Calculated properties

HSE06 run on LaFe2C2 [I4/mmm], (001) in-plane biaxial strain of +4.5%, no out-of-plane cell relaxation finished: lowest optical phonon at the zone centre (negative if imaginary) = 94.99 cm⁻¹
PBEsol run on V3Mo3Ge2Si [P-62m] finished: lowest optical phonon at the zone centre (negative if imaginary) = 96.36 cm⁻¹, resistivity from phonons at 300 K (in the basal plane) = 183.8 μΩ cm, resistivity from phonons at 300 K (along c) = 55.33 μΩ cm, electron-phonon coupling constant λ = 0.522, electrons' mean free path at 300 K = 2.450 nm
r2SCAN run on HfNbSi2CGe3 [Cm] finished: lowest optical phonon at the zone centre (negative if imaginary) = 59.70 cm⁻¹
r2SCAN run on RbLiGeF6 [P312], same cell size and shape as CsLiGeF6 finished: lowest optical phonon at the zone centre (negative if imaginary) = 50.83 cm⁻¹, mean electronic relative permittivity = 1.803, long-wavelength refractive index (mean over directions) = 1.343, birefringence (extraordinary less ordinary index) = -0.003
r2SCAN run on MgLaNO [Pmc21] finished: lowest optical phonon at the zone centre (negative if imaginary) = 87.98 cm⁻¹, mean electronic relative permittivity = 5.141, long-wavelength refractive index (mean over directions) = 2.267
PET-OMat-S (machine-learned potential) run on Au2HgSiS2Se2 [C2] finished: lowest optical phonon at the zone centre (negative if imaginary) = 29.68 cm⁻¹
r2SCAN run on A15 Fe [Pm-3n], +1.2% biaxial strain in the (001) plane finished: lowest optical phonon at the zone centre (negative if imaginary) = 95.51 cm⁻¹
r2SCAN run on Ga3AlBP5 [Imm2] finished: lowest optical phonon at the zone centre (negative if imaginary) = 84.56 cm⁻¹, mean lattice thermal conductivity at 300 K = 28.33 W/(m K), mean lattice thermal conductivity at 300 K with a single isotope of each element = 29.52 W/(m K)
EAM (force field) run on Ag8Co [I4/mmm] (remark: not the ground state) finished: lowest optical phonon at the zone centre (negative if imaginary) = 86.26 cm⁻¹
PBEsol run on Cu2CdSiO3Se [Cm] finished: lowest optical phonon at the zone centre (negative if imaginary) = 58.72 cm⁻¹
PBEsol run on GaAlN2 [Cm], +1.5% uniaxial strain along [100] finished: lowest optical phonon at the zone centre (negative if imaginary) = 151.5 cm⁻¹, mean electronic relative permittivity = 5.202, long-wavelength refractive index (mean over directions) = 2.281 [experiment: Al0.5Ga0.5N (alloy, P63mc): electronic permittivity 4.4 (film, in the basal plane, infrared ellipsometry)]
PBEsol run on ScZrRuFe [F-43m], -1.5% (001) biaxial strain finished: lowest optical phonon at the zone centre (negative if imaginary) = 180.7 cm⁻¹
r2SCAN+D3(BJ) run on WNb3SSe7 [P3m1] finished: lowest optical phonon at the zone centre (negative if imaginary) = 13.13 cm⁻¹
PBEsol run on Sc3Si5 [P-62m] finished: lowest optical phonon at the zone centre (negative if imaginary) = 134.2 cm⁻¹, resistivity from phonons at 300 K (in the basal plane) = 33.03 μΩ cm, resistivity from phonons at 300 K (along c) = 38.88 μΩ cm, electron-phonon coupling constant λ = 0.386, electrons' mean free path at 300 K = 6.190 nm
MACE-MPA-0 (machine-learned potential) run on Ba3Mg4O7 [Immm] (remark: doubtful: it relaxed to a cell whose proportions differ from the given one's by over 8%) finished: lowest optical phonon at the zone centre (negative if imaginary) = -312.3 cm⁻¹
r2SCAN run on CsIrTe2 [R-3m], +2.25% uniaxial strain along [0001] finished: lowest optical phonon at the zone centre (negative if imaginary) = 45.78 cm⁻¹, mean electronic relative permittivity = 10.71, long-wavelength refractive index (mean over directions) = 3.273
r2SCAN run on PtCu2 [Fm-3m] finished: lowest optical phonon at the zone centre (negative if imaginary) = 171.3 cm⁻¹
HSE06 run on Co3PdN [Pm-3m] finished: lowest optical phonon at the zone centre (negative if imaginary) = 153.3 cm⁻¹
PBEsol run on W4Si3Ge5 [Imm2], under an applied pressure of 5 GPa finished: lowest optical phonon at the zone centre (negative if imaginary) = 125.3 cm⁻¹
SevenNet-0 (machine-learned potential) run on Ga4Al3PAs6 [R3m], uniaxially strained by -1.5% along [0001] finished: lowest optical phonon at the zone centre (negative if imaginary) = 34.11 cm⁻¹
r2SCAN run on Pb2MgSSe2 [Imm2], uniaxially strained by -0.75% along [100] finished: lowest optical phonon at the zone centre (negative if imaginary) = -36.19 cm⁻¹, mean electronic relative permittivity = 11.18, long-wavelength refractive index (mean over directions) = 3.344
PBEsol run on IrAl5 [Pmmm], +1.6% (010) biaxial strain finished: lowest optical phonon at the zone centre (negative if imaginary) = 110.1 cm⁻¹
r2SCAN run on MgCd3Zn2Se6 [P3m1], +1.6% (11-20) biaxial strain finished: lowest optical phonon at the zone centre (negative if imaginary) = 23.44 cm⁻¹
MACE-MPA-0 (machine-learned potential) run on ZrNi2Cu [I4/mmm] finished: lowest optical phonon at the zone centre (negative if imaginary) = 128.5 cm⁻¹
PBEsol run on K2Ca2BiAs [P4mm] finished: lowest optical phonon at the zone centre (negative if imaginary) = 43.78 cm⁻¹
r2SCAN+rVV10 run on Cd3GeI8 [R-3m] finished: lowest optical phonon at the zone centre (negative if imaginary) = 38.22 cm⁻¹
r2SCAN run on Ba2CoSi [R3m] finished: lowest optical phonon at the zone centre (negative if imaginary) = 48.89 cm⁻¹
rVV10 run on C6H6N2O2Te [P-1], under an applied pressure of 2 GPa finished: lowest optical phonon at the zone centre (negative if imaginary) = 41.85 cm⁻¹
HSE06 run on Pb2Zn2S3Te [Pm] finished: lowest optical phonon at the zone centre (negative if imaginary) = 39.88 cm⁻¹
PBEsol run on CsBe4P3 [P4/mmm], uniaxially strained by -1% along [100] finished: lowest optical phonon at the zone centre (negative if imaginary) = 74.37 cm⁻¹
rVV10 run on TiZrSnS6 [Cm] finished: lowest optical phonon at the zone centre (negative if imaginary) = -60.97 cm⁻¹
MACE-MPA-0 (machine-learned potential) run on ScNiSn [F-43m] finished: lowest optical phonon at the zone centre (negative if imaginary) = 157.9 cm⁻¹